First-principles data

Formula & Space group & Case & Theory & Remark & Result & observed \\
\hline
CdSn₃O₇ & P1̄ & - & DFT-r2SCAN & - & volume per atom 12 A^3/atom & - \\
Ba₂MgRh₄Sn₃ & P4̄m2 & - & DFT-r2SCAN & - & average Bader charge of Ba 1.25 e; average Bader charge of Mg 1.49 e; average Bader charge of Rh -1.09 e; average Bader charge of Sn 0.12 e & - \\
K₂N₂Se & C2/c & - & r2SCAN+rVV10 & - & electron effective mass at 10° from [101̄] 1.2 m₀; effective mass of electrons along the crystallographic b axis 1.6 m₀; electron effective mass at 10° from [101] 1.6 m₀ & - \\
Au₆Sn₂Bi₃Sb & Amm2 & - & MACE-MPA-0 (machine-learned potential) & - & volume per atom 25 A^3/atom & - \\
Ca2VO4Cl & Pbcm & S on Cl's site & r2SCAN with HSE06 band edges & - & number of unpaired electrons in the +3 charge state 0.00; number of unpaired electrons in the +2 charge state 1; number of unpaired electrons in the +1 charge state 0.00; number of unpaired electrons in the 0 charge state 1; number of unpaired electrons in the -1 charge state 0.00 & - \\
Co₂Mn₃O₈ & Pmn2₁ & - & r2SCAN+U and PBEsol+U & signs depend on the cell's orientation & piezoelectric coefficient d15 -1.7 pC/N; piezoelectric coefficient d24 -3.0 pC/N; piezoelectric coefficient d31 0.4 pC/N; piezoelectric coefficient d32 -0.1 pC/N; piezoelectric coefficient d33 -1.6 pC/N & - \\
BaCeAuSe₃ & Cmcm & - & r2SCAN+rVV10 & - & main component Vzz of the EFG tensor at Ba -2.12 ×10²¹ V/m²; electric field gradient asymmetry η at the barium nucleus 0.71; Ba quadrupolar coupling magnitude 12.1 MHz; highest Ba NQR frequency 6.55 MHz & - \\
wolframite-type scandium orthoniobate & - & - & DFT-r2SCAN & - & stiffness matrix element C44 64.1 GPa; stiffness matrix element C55 97.2 GPa; stiffness matrix element C66 62.8 GPa; stiffness matrix element C15 1.1 GPa; stiffness matrix element C25 -20.5 GPa; stiffness matrix element C35 18.4 GPa & - \\
delafossite copper aluminum dioxide & R3̄m & - & DFT-HSE06 & - & volume per atom 10 A^3/atom & volume 10.04 Å³/atom (diffraction) \\
TlCrTe2 & P-3m1 & - & r2SCAN+rVV10 & - & ρλ product along the least favorable axis 188 ×10⁻¹⁶ Ω m² & - \\
P-62m Pd2Ge(10-11) on P63/mmc TiSe(10-10) & - & - & r2SCAN+rVV10 & - & interfacial work of separation 1.65 J m-2; minimum atom–atom distance between film and substrate 2.47 Å; work function difference (Pd₂Ge minus TiSe) 0.652 eV & - \\
Cr₄GaAl & Cmmm & - & DFT-r2SCAN & - & Al quadrupolar coupling magnitude 2.62 MHz; highest Al NQR frequency 0.785 MHz & - \\
amorphous Sb19As15Se66 & - & - & r2SCAN+rVV10 & - & dens. 4.844 g/cm^3; Young's modulus of elasticity 18.265 GPa; mean bond distance 2.534 Å; per-atom formation energy -0.080 eV/atom & - \\
SrLaO₂I & Cmcm & - & r2SCAN+rVV10 & - & me* 1.30 m₀ & - \\
CoFe₆ & R3̄m & - & DFT-PBEsol & - & N(E) within ~0.2 eV of EF 1.646 states/eV per atom & - \\
NaCm(SO4)2 & P-1 & - & DFT-r2SCAN & - & spacing between the uppermost valence band and the next one of like spin 0.02 eV & - \\
α-aluminum(III) oxide & R3̄c & Y_Al–Oᵢ & DFT-r2SCAN & Y_Al–O_i(-2) is lower with its parts further apart & pairing energy (Y_Al[0] + Oᵢ[2-] → (Y_Al–Oᵢ)[2-], positive if bound) 0.87 eV & - \\
Zn₃HfPN₅ & Pmmn & - & r2SCAN+rVV10 & - & crystallographic density Dx 6.60 g/cm^3; decomposition energy (negative if stable) 317 meV per atom; cohesive energy per atom 4.46 eV/atom; D(EF) 0.06 per eV per atom & - \\
Fm-3m Pt(111) on P42/nmc ZrO2(101) & - & - & r2SCAN+rVV10 & this method failed a lab check: work of separation & interfacial work of separation 1.37 J m-2 & - \\
VNi₉Ga₂ & P4/mmm & - & DFT-r2SCAN & - & average Bader charge of V 1.17 e; average Bader charge of Ni -0.23 e; average Bader charge of Ga 0.45 e & - \\
vertical WSeS/PtTeS heterostructure of monolayers & - & - & r2SCAN+rVV10 & - & interlayer binding energy 16.41 meV Å⁻²; interlayer distance 3.283 Å; interface dipole Δ -0.141 eV & - \\
double perovskite strontium aluminum niobate & - & at 600 kelvin & DFT-r2SCAN & - & heat capacity at constant volume (Cv) 3.25 MJ/(m³ K) & - \\
ScHfAu₂Ga₂ & P6̄m2 & (101̄0) facet, terminated by a half-occupied layer of Au over ScHf & DFT-r2SCAN & - & electron work function 4.6 eV & - \\
OsOF3 & Cmcm & sheet, 2 layers & rev-vdW-DF2 & - & energy of cleavage 0.4 J m-2 & - \\